With DFT (r2SCAN), we obtain for Sc₂AuGe₂ (#127) an E_f of -0.79 eV per atom. Calculations on a nitrogen vacancy (V_N) in C₅H₅AgClN₃O₃ (#18) (site 4c at 0.07 0.65 0.17) with r2SCAN+rVV10 with HSE06 band edges yield a N_unpaired (q = +1) of 0.00, a N_unpaired (q = 0) of 1 and a N_unpaired (q = -1) of 0.00. Calculations on CaMg₄Au (#51) with DFT (r2SCAN) yield a modulus of rigidity (G) of 23.2 GPa, an elastic modulus of 58.9 GPa, a Poisson's ratio of 0.27, a calculated density of 3.84 g/cm³, a B of 42.6 GPa and an A_U of 1.4. Calculations on RbGe3As3 (Pnma) with hybrid DFT (HSE06) yield an E_f of -0.23 eV per atom. With r2SCANh, we obtain for orthorhombic PdGe a cell volume per atom of 16.0 Å3/atom. In the lab, it shows a volume of 15.75 Å³/atom (diffraction). Calculations on Zr₂WZn (#123) with DFT (r2SCAN) yield an average Bader volume of Zr of 15.3 Å^3, an average Bader volume of W of 24.2 Å^3 and an average Bader volume of Zn of 20.1 Å^3. With DFT (r2SCAN), we obtain for Zr4Li (C2/m) a unit-cell parameter a of 11.26 Å, a b lattice parameter of 3.273 Å, a cell length c of 7.906 Å, a calculated density of 5.721 g/cm³, an average distance from each atom to its closest neighbor of 2.901 Å and a β (conventional cell) of 132.2 °. Calculations on Ca(SeH)I (P63mc) with r2SCAN+rVV10 yield a m_e* (DOS) of 1.8 m0, an effective density of states in the conduction band at 300 K of 6.3e+19 cm⁻³, a ΔE to next CB of 0.08 eV, an effective mass of a hole (m*_h) of 1.6 m0, a m*_DOS,h of 2.6 m0 and a 300 K effective density of valence-band states N_V of 1e+20 cm⁻³. Calculations on defect chalcopyrite ZnGa₂Te₄ (#82) with r2SCAN and r2SCAN+rVV10 (remark: signs depend on the cell's orientation) yield an electronic term of the EO tensor element r41 of -4.77 pm/V, an electronic term of the EO tensor element r63 of -4.85 pm/V, an electronic term of the EO tensor element r51 of 0.58 pm/V and an electronic term of the EO tensor element r13 of 0.59 pm/V. Calculations on La₂Au₃Si (#25) with DFT (r2SCAN) yield a density of states at the Fermi energy including spin-orbit interaction of 0.60 per eV per atom. Calculations on TiFeCoSi (#216) with the study of a magnetic slab (r2SCAN) yield an excess magnetic moment of the highest-moment element at the surface relative to the bulk of 0.67 μB. With r2SCAN+rVV10 shifted to the HSE06 gap, we obtain for CsAg3Se2 (C2/m) a calculated onset–gap separation (E_onset − E_gap) of 0.09 eV, a direct optical absorption onset E_onset at 10 μm⁻¹ of 2.19 eV, a direct optical absorption coefficient α at λ = 589 nm of 7.8 per μm and an ideal solar cell efficiency η (thickness L = 0.5 μm, direct absorption) of 28.2 %. Calculations on Au2VBr6 (C2/c) with r2SCAN+U+rVV10 yield a magnetization M of 0.12 μ_B/atom. Calculations on C₁₁H₁₁N₃O₂ (#2) with r2SCAN+rVV10 yield a cell volume per atom of 9.3 Å3/atom. Calculations on a (001) thin film of RhAsTe (about 12 Å thick) with HISS yield an electron affinity χ of 4.56 eV. Calculations on a (010)-oriented surface of Sc₆Sb₅Se (#12) (18.3 Å film) with DFT (r2SCAN) yield a density of states N(E) averaged over approximately E_F ± 0.2 eV of 0.351 states/eV per atom. With r2SCAN+rVV10, we obtain for C₅H₁₀N₂O₂ (#14) an average Bader volume of C of 7.2 Å^3, an average Bader volume of H of 5.2 Å^3, an average Bader volume of O of 16.3 Å^3 and an average Bader volume of N of 18.1 Å^3. Calculations on a neutral vanadium vacancy (Vac_V) in TiV₂MoO₁₀ (#75) (28-atom cell) with DFT-PBEsol (remark: doubtful) yield a calculated largest energy gap near the Fermi level of 0.980 eV. With r2SCAN+rVV10, we obtain for GdHIF (R-3m) a calculated E_g^dir of 2.74 eV and a calculated band gap in the presence of spin-orbit coupling of 2.28 eV. Calculations on MgO (Fm-3m) with HSEsol yield a unit-cell parameter a of 4.174 Å. Measurements on MgO (Fm-3m) find a = 4.212 Å (single crystal). Calculations on Hg₃AsS₄Cl (#186) with r2SCAN+rVV10 yield an average vibrational frequency of the mercury atoms of 60 cm⁻¹, an average vibrational frequency of the arsenic atoms of 167 cm⁻¹, an average vibrational frequency of the sulfur atoms of 251 cm⁻¹ and an average vibrational frequency of the chlorine atoms of 117 cm⁻¹. With PBEsol+DMFT at 600 K with no 4f levels on trivalent Ce, we obtain for Ce₂MnN₃ (#71) (double counting: following, bands: pbesol, kelvin: 600) a magnetic-ion contribution to the states at the poorer edge of the DMFT gap (0 if there is no gap or a wide band sets it) of 0.00 %. With a switching path (energies and Berry phases in r2SCAN+rVV10), we obtain for BaZnF₄ (#36) an intrinsic coercive field of 17.7 MV/cm. With DFT (r2SCAN), we obtain for Sr₂Pd₄Zn₃Ga (#115) a D(E_F) of 0.41 per eV per atom. With DFT-PBEsol, we obtain for SnS₂ (#33) a lowest zone-center optical phonon frequency (negative if imaginary) of 40.52 cm⁻¹. With r2SCAN+rVV10, we obtain for C9H7ClN2S2 (P21) a m_e* (DOS) of 3.5 m0, an effective density of states in the conduction band at 300 K of 1.6e+20 cm⁻³, a ΔE to next CB of 0.00 eV, an effective mass of a hole (m*_h) of 9.5 m0, a m*_DOS,h of 9.9 m0 and a 300 K effective density of valence-band states N_V of 7.8e+20 cm⁻³. Calculations on RbAtF (#139) with r2SCAN+rVV10 yield a nearest-neighbour At–F distance of 2.65 Å and a nearest-neighbour Rb–F distance of 2.70 Å. With r2SCAN+U, we obtain for NaGaUCl6 (P-31c) a m_e* (DOS) of 16 m0, an effective density of states in the conduction band at 300 K of 1.7e+21 cm⁻³, a ΔE to next CB (same spin) of 0.00 eV, an E_CBM(opposite spin) − E_CBM of 0.93 eV, an effective mass of a hole (m*_h) of 2.5 m0 and a m*_DOS,h of 1.8 m0. Calculations on a fluorine vacancy (V_F) in orthorhombic YF₃ (site 8d at 0.17 0.56 0.88) with r2SCAN with HSE06 band edges (remark: further charges may be stable) yield a N_unpaired (q = +1) of 0.00, a N_unpaired (q = 0) of 1 and a N_unpaired (q = -1) of 0.00. Calculations on ordered Hf₂CTe₀.₅Se₀.₅ (#187) with DFT (r2SCAN) yield a C11 of 294 GPa, a C12 of 82.0 GPa, a C13 of 92.6 GPa, a C33 of 312 GPa and a C44 of 123 GPa. Calculations on LiSr₂OsN₄ (#11) with DFT (r2SCAN) yield an E_f of -0.69 eV per atom. Calculations on KAuSi2 (P4/mmm) with optPBE-vdW yield a lowest zone-center optical phonon frequency (negative if imaginary) of -37.39 cm⁻¹.